Calculated properties

1. PaZrAs₂ (R-3m): r²SCAN bulk elastic modulus 115 GPa
2. lithium zirconium nitride (Li₂ZrN₂) (P-3m1), +1.6% equibiaxial strain in (0001): GGA-PBEsol CBM effective mass 0.81 m₀
3. layered lithium cobalt oxide (R-3m), under 1.5 GPa pressure: WC V/N 8.0 A^3/atom [expt.: LiCoO2 (R-3m) at ambient pressure: volume 8.06 Å³/atom (diffraction)]
4. LuHfIr2 (Fm-3m): GGA-PBEsol V/N 17.6 A^3/atom